DFT results

| compound | symmetry | case | method | remark | result | measured |
|---|---|---|---|---|---|---|
| Pb3SI3Br | P2_1/m | - | r2SCAN+rVV10 | - | mean Pb Bader volume 26.8 Å^3; mean S Bader volume 26.7 Å^3; mean I Bader volume 45.0 Å^3; mean Br Bader volume 36.3 Å^3 | - |
| Mg4IrPtAl2 (11-20) | P-6m2 | t_film = 4.3 Å | SG4 | - | vacuum work function 3.70 eV | - |
| rubidium cobalt trichloride | P6_3/mmc | - | r2SCAN+U+rVV10 | without LO-TO splitting | top zone-centre optical mode 288 cm^-1 | highest zone-centre phonon 272.6 cm⁻¹ (hexagonal perovskite, single crystal, 11 K, polarized Raman scattering) |
| ZrNbO4 | Cmmm | - | HSE06 hybrid DFT | - | calculated bandgap 1.34 eV | - |
| Li4CeSc3S8 | R-3m | - | r2SCAN meta-GGA | - | volume per atom 19.1 Å³ per atom | - |
| C12H20BPSi | P21 | - | r2SCAN + SOC | - | spin-orbit-induced spin splitting in the valence band 0.00 meV; magnitude of the conduction-band spin splitting 0.00 meV | - |
| Li2CrNb2S6 | P-3m1 | - | r2SCAN+rVV10 | - | volume per atom 16.6 Å³ per atom | - |
| Mn7Co | Im-3m | - | r2SCAN meta-GGA | - | plasma energy ħω_p 4.21 eV; root mean square (RMS) electron velocity on the Fermi surface 3.29 ×10⁵ m/s; ρ·λ 10.1 ×10⁻¹⁶ Ω m²; spin polarisation of the current 15 % | - |
| MgTa2S4 | Imm2 | - | r2SCAN meta-GGA | - | static relative permittivity 14.1 | - |
| anti-Ruddlesden–Popper Ca4Bi2O | - | - | HSE06 + SOC | - | undoped Seebeck coefficient at 600 K in the density-of-states scattering model -168 uV/K; undoped Seebeck coefficient at 900 K in the density-of-states scattering model -78 uV/K | - |
| YFeGa4 | P2_1/m | - | r2SCAN meta-GGA | - | plasma energy ħω_p 2.24 eV; root mean square (RMS) electron velocity on the Fermi surface 3.35 ×10⁵ m/s; ρ·λ 35.8 ×10⁻¹⁶ Ω m²; ωp,min 1.90 eV; max. plasma freq. 2.39 eV; ρλ along the most favorable axis 29.1 ×10⁻¹⁶ Ω m² | - |
| ScFe2BC | Cmcm | - | r2SCAN meta-GGA | - | DOS(EF) 0.34 per eV per atom | - |
| RhAgAuZn3 | I4/mmm | - | rev-vdW-DF2 | doubtful: it includes the strain energy of another functional's geometry | energy of mixing ΔE_mix (reference states: RhAu2Zn3 and RhAg2Zn3, both in space group P4/mmm) -14.62 meV per atom | - |
| alpha-quartz silicon dioxide | P3_221 | sulfur on the oxygen site paired with a silicon monovacancy (S_O–V_Si) | PBE0 | S_O–v_Si(-4) may not be converged | (−2/−4) level relative to the valence band maximum 7.32 eV | - |
| Sc3SeS2 | Immm | - | r2SCAN meta-GGA | - | magnetization M 0.00 μB per atom | - |
| α-NbO2 | I41/a | interstitial N | r2SCAN meta-GGA | - | lattice volume expansion due to a single nitrogen interstitial -3.6 Å^3; change in the cell's net magnetic moment due to a single nitrogen interstitial 1 μ_B | - |
| FePt2 | I4/mmm | - | DFT (PBEsol) | - | current-weighted average electron MFP ⟨ℓ⟩ at 300 K 29 nm; spin polarisation of the current towards the majority spin 67 % | - |
| Ce2NiF10·8H2O | P2_1/c | - | r2SCAN+U+rVV10 | - | E_above_hull 0.0 meV per atom; volumetric mass density 3.42 g/cm^3 | - |
| Pb4STe3 | P4/mmm | [001] axis strained uniaxially by +2% | GFN1-xTB (tight binding) | - | strain energy per atom 10.22 meV per atom; uniaxial stress (+ tensile, − compressive) 5.498 GPa | - |
| α2-trititanium aluminide | - | - | r2SCAN meta-GGA | - | ε1 at 633 nm 5.1; absorptive part ε2 of the complex permittivity for 633 nm light 25 | - |
| Ca5Mg3 | P4/mmm | - | r2SCAN meta-GGA | - | reflectivity for light of wavelength 450 nm 52 %; reflectivity for light of wavelength 550 nm 59 %; reflectivity for light of wavelength 633 nm 74 %; reflectivity for light of wavelength 650 nm 77 % | - |
| BaHfTe3 (101) | Pnma | terminated by a half layer of Te, with Ba beneath | r2SCAN+rVV10 | - | surface relaxation Δz of the outer Te atoms (relative to the slab center, outward positive) 0.08 Å | - |
| Sb2TeSe2 | R3m | self-trapped hole | r2SCAN+rVV10 | no self-trapped carrier was found | stabilisation energy of the self-trapped state 0.00 eV | - |
| a-Si29.4B4.8O65.9 | - | - | r2SCAN+rVV10 | a learned potential made the glass | electronic contribution to the dielectric constant 2.14; static dielectric constant 3.73 | - |